First-principles data

r²SCAN gives Ga2ZnN in Cmcm a density of states within about 0.2 eV of the Fermi level of 0.195 states/eV per atom.

LDA (VWN) predicts that BiCaBaBr in R-3m (-1.5% [1-100] uniaxial strain) has a mean electron effective mass of 0.20 m_e.

r2SCAN shifted to the HSE06 gap predicts that Be₂MgRb₂Se₄ in C2/m has an onset of direct absorption at 1 per μm of 3.74 eV, a computed onset above band gap of 0.22 eV, an onset of direct absorption at 10 per μm of 4.65 eV, a direct absorption at 589 nm of 0.00 per μm and an efficiency of an ideal solar cell 0.5 μm thick by direct absorption of 0.5 %.

HSE06 gives InCu₂S₃ in Cc a computed band gap with spin-orbit coupling of 0.00 eV.

PBEsol+DMFT at 600 K, paramagnetic gives Hf₇CrN₄ in Pm (double counting: following, bands: pbesol, kelvin: 600) a paramagnet's gap by DMFT of 0.0 eV, a mass enhancement by DMFT of 1.25, an electronic heat capacity coefficient γ by DMFT, per formula unit of 16.7 mJ/(mol K²), a paramagnet's largest lasting local moment along one axis by DMFT of 0.84 μB and a largest instantaneous local moment along one axis by DMFT of 2.30 μB.

HSE06 predicts that CdCa₃O₄ in Pmmn has a computed band gap of 3.2 eV.

r²SCAN gives Rh₂BaB₂ in I4/mmm a vibrational free energy (50 K) of 53 meV/atom, a vibrational free energy (100 K) of 50 meV/atom, a vibrational free energy (200 K) of 36 meV/atom, a vibrational free energy (298 K) of 13 meV/atom, a vibrational free energy (600 K) of -95 meV/atom and a vibrational free energy (1000 K) of -295 meV/atom.

r²SCAN predicts that ScMnCu4In2 in P4/mmm has a mean Bader charge (Sc) of 1.50 e, a mean Bader charge (Mn) of 0.67 e, a mean Bader charge (Cu) of -0.52 e and a mean Bader charge (In) of -0.05 e.

LDA predicts that PtPdCaGe₂ in P4/nmm (remark: doubtful: it includes the strain energy of another functional's geometry) has a formation energy of -0.8 eV/atom.

r2SCAN+rVV10 with HSE06 band edges predicts that orthorhombic LiC (112)/cubic CdS (110) has a valence offset (film less substrate) of -1.30 eV and a conduction offset (film less substrate) of 1.24 eV.

r2SCAN+rVV10 gives PtY₂Te in R-3m a plasma frequency of 2.99 eV, a rms Fermi velocity of 3.80 ×10⁵ m/s, a resistivity times mean free path of 24.4 ×10⁻¹⁶ Ω m², a lowest plasma frequency of 2.74 eV, a highest plasma frequency of 3.45 eV and a resistivity times mean free path along best axis of 19.0 ×10⁻¹⁶ Ω m².

PBEsol gives CoCaLiH₆ in F-43m (+1% (110) biaxial strain) an energy relative to the unstrained cell of 0.503 meV/atom and a mean in-plane stress, positive in tension of 0.956 GPa.

r²SCAN gives Ca8Pd5Pt in I-4 a plasma frequency of 3.11 eV, a rms Fermi velocity of 5.47 ×10⁵ m/s and a resistivity times mean free path of 28.6 ×10⁻¹⁶ Ω m².

PET-MAD-S 1.6 (machine-learned potential) predicts that AuRbH₂ in R-3m (remark: doubtful: it relaxed to a cell whose proportions differ from the given one's by over 8%) has a volume of 24 Å³/atom.

HSE06 + spin-orbit coupling predicts that Pd₃NiZrHf₂As₄ in Pm has a undoped carriers of each sign (300 K) of 2.2e+20 per cm³, a undoped carriers of each sign (600 K) of 2.6e+20 per cm³ and a undoped carriers of each sign (900 K) of 3.2e+20 per cm³.

r2SCAN+rVV10 gives In₃AgSb₂Te₂ in P-4m2 a density of 5.79 g/cm³, an energy above competing phases of 12 meV/atom and a cohesive energy of 2.97 eV/atom.

In the lab, unstrained WO3 (P21/c) shows a smallest direct gap of 3.5 eV (direct optical gap, photoelectrochemical). PBEsol gives monoclinic WO₃ in P2₁/c (+3% [010] uniaxial strain, lateral dimensions fixed) a computed smallest direct gap of 1.367 eV.

r2SCAN-L gives Ag substituting for Ni (11-fold site) in Ni5Si2 in P2/m (1 in 20) a density of states within about 0.4 eV of the Fermi level of 0.561 states/eV per atom.

r2SCAN+rVV10 with HSE06 band edges gives fluorine incorporated on the tellurium sublattice (F_Te) in stannite-type SnCdCu₂Te₄ (in the growth environment that most promotes this defect) a formation energy with Fermi level at valence band top (charge +1) of 1.35 eV, a formation energy with Fermi level at valence band top (charge 0) of 1.89 eV and a formation energy with Fermi level at valence band top (charge -1) of 2.04 eV.

r²SCAN gives BaCdAsF in P4/nmm (at 300 K) a lattice thermal conductivity of 3.1 W/(m K), an isotopically pure lattice thermal conductivity of 3.2 W/(m K), a lattice thermal conductivity in 100 nm grains of 2.1 W/(m K), a lattice thermal diffusivity of 1.9 mm²/s, an isochoric heat capacity of 1.69 MJ/(m³ K) and a heat capacity weighted anharmonic linewidth percent of frequency of 2.6.

r2SCAN+rVV10 gives Sn₄S₆SeTe in P3m1 (using the Zr₄S₆SeTe cell parameters) a computed band gap of 0.0 eV.

In experiments on SrZrO3 (Pnma), the field gradient asymmetry is 0.62 (for Sr, by nuclear magnetic resonance) and the quadrupole coupling is 31.2 MHz (for Sr, for ⁸⁷Sr, by nuclear magnetic resonance). r²SCAN gives SrZrO3 in R-3 a field gradient Vzz (Sr) of 1.04 ×10²¹ V/m², a field gradient's asymmetry (Sr) of 0.00, a quadrupole coupling size (Sr) of 7.64 MHz, a highest NQR line (Sr) of 1.27 MHz, a field gradient Vzz (Zr) of 2.11 ×10²¹ V/m² and a field gradient's asymmetry (Zr) of 0.00.

r²SCAN predicts that RuMnTiGe in I-4m2 has a shear modulus of 61 GPa and a Young's modulus of 164 GPa.

r²SCAN predicts that CdMg₇ in P-6m2 has a net magnetic moment of 0.0 μB/atom.